| crystal | space group | case | measured | theory | remark | result |
|---|---|---|---|---|---|---|
| SnMg2BaGe | P4/nmm | - | - | r2SCAN+rVV10 | - | density 4.77 g/cm^3; E_hull (compound itself excluded from the hull) 8 meV/atom; atomisation energy per atom 3.25 eV/atom; DOS at E_F 0.15 per eV per atom |
| Zn2Co2BaB | P4/mmm | - | - | DFT (r2SCAN) | - | atomic volume 16.5 Å^3/atom |
| α-thorium dicarbide | C2/c | - | - | DFT (r2SCAN) | - | G-modulus 51 GPa; modulus of elasticity 135 GPa |
| brucite H2MgO2 | P-3m1 | ultrathin sheet, layer number N = 1 | - | r2SCAN+rVV10 | - | cleaving energy 0.57 J/m2 |
| dicalcium silicide | Fm-3m | - | - | DFT (LDA) | - | atomic volume 28.8 Å^3/atom |
| hcp Re | P63/mmc | - | band gap 0 eV (a metal, no gap) | LAK | - | calculated electronic band gap 0.00 eV |
| CsK2As7 | P-1 | - | - | DFT (r2SCAN) | - | density 3.54 g/cm^3; atomisation energy per atom 2.72 eV/atom |
| rock salt thorium mononitride | Fm-3m | - | - | r2SCAN+rVV10 | - | net spin moment 0.00 μB per atom |
| Y2AgNaS4 | R-3m | - | - | DFT (r2SCAN) | - | density 4.11 g/cm^3; E_hull (compound itself excluded from the hull) 17 meV/atom; atomisation energy per atom 4.84 eV/atom |
| GaMnNi2 | I4/mmm | - | - | SevenNet-l3i5 (machine-learned potential) | - | atomic volume 12.1 Å^3/atom |
| antiperovskite InTi3C | Pm-3m | - | - | PET-OMAD-S (machine-learned potential) | - | bulk modulus B_0 147 GPa |
| α-sodium azide | - | - | - | DFT (r2SCAN) | - | minimum nearest-neighbour distance for Na 2.437 Å |
| CdTe | Cmc21 | - | CdTe (sphalerite, F-43m): band gap 1.5 eV (at Γ) | r2SCAN+rVV10 | - | calculated electronic band gap 1.26 eV |
| Gd4N3Br3 | C2/m | - | - | r2SCAN+rVV10 | - | maximum local magnetic moment 6.94 μB; magnetic polarization J 1.50 T; ferromagnetic stabilization energy relative to the lowest competing magnetic order 0.0 meV per magnetic atom |
| WTa4Ge3 | I4/mcm | - | - | DFT (r2SCAN) | - | net spin moment 0.00 μB per atom |
| Sc3AlB | Pm-3m | - | - | DFT-PBEsol | - | ΔE_f -0.29 eV/atom |
| GaInTl2Se4 | I-42m | - | - | DFT-PBEsol | - | atomic volume 26.3 Å^3/atom |
| ReCaO3 | Pnma | - | - | DFT (r2SCAN) | - | atomic volume 11.7 Å^3/atom |
| lead(II) sulfide | Pnma | - | PbS (Fm-3m): highest zone-centre phonon 65.04 cm⁻¹ (300 K, zone-centre TO phonon) | r2SCAN+rVV10 | without LO-TO splitting | highest optical phonon frequency at Γ 262 cm⁻¹ |
| defect chalcopyrite zinc indium selenide | - | - | band gap 1.82 eV (defect chalcopyrite, 298 K) | hybrid DFT (HSE06) | - | calculated electronic band gap 1.95 eV |
| CoAsO4 | I41md | - | - | r2SCAN+U | - | bulk modulus B_0 246 GPa |
| Yb2PdCu2Zn4 | C2/m | - | - | DFT (r2SCAN) | - | ΔE_f -0.38 eV/atom |
| PbSe | I41/amd | - | PbSe (Fm-3m): band gap 0.28 eV (300 K, direct) | hybrid DFT (HSE06) | - | calculated electronic band gap 1.34 eV |
| Os4TcSc3 | Im-3m | - | - | DFT-PBEsol | - | net spin moment 0.00 μB per atom |